Mg5ZnO6 (#12) was studied in r2SCAN+U, where its shear modulus equals 122 GPa and its Young's modulus equals 295 GPa. Within PBEsol, a (010)-oriented surface of orthorhombic strontium cerate is found to have a surface energy of 0.86 J/m2. C16H14N4NiO6S4 (#2) was studied in r2SCAN+rVV10 shifted to the HSE06 gap, where its calculated onset above band gap equals 0.00 eV, its onset of direct absorption at 10 per μm equals 2.66 eV, its direct absorption at 589 nm equals 0.00 per μm and its efficiency of an ideal solar cell 0.5 μm thick by direct absorption equals 13.7 %. Within HSE06 with spin–orbit coupling, n-type conduction in tricalcium tungstate (Ca3WO6) (#12) is found to have a highest power factor over relaxation time (300 K) of 13 ×10¹⁰ W/(m K² s), a highest power factor over relaxation time (600 K) of 28 ×10¹⁰ W/(m K² s) and a highest power factor over relaxation time (900 K) of 37 ×10¹⁰ W/(m K² s). antifluorite Mg2Ge (Fm-3m) was studied in r2SCAN, where its bulk modulus equals 57 GPa. As measured, it has a bulk modulus of 54.6 GPa (single crystal, from measured single-crystal elastic constants). A (101)-oriented surface of Ru2CoAl3 (#123) (d_slab = 5.6 Å) was studied in PBEsol, where its calculated band gap equals 0.00 eV. ordered ScSb0.2As0.8 (#87) was studied in r2SCAN, where its states at the Fermi level per eV per atom of its element (Sc 3d) equals 0.15, its states at the Fermi level per eV per atom of its element (Sb 5s) equals 0.00, its states at the Fermi level per eV per atom of its element (Sb 5p) equals 0.11, its states at the Fermi level per eV per atom of its element (As 4s) equals 0.00 and its states at the Fermi level per eV per atom of its element (As 4p) equals 0.070. Ni2FeRhO6 (#146) was studied in r2SCAN+U (remark: may be too low, without LO-TO splitting), where its highest phonon frequency equals 644 cm-1.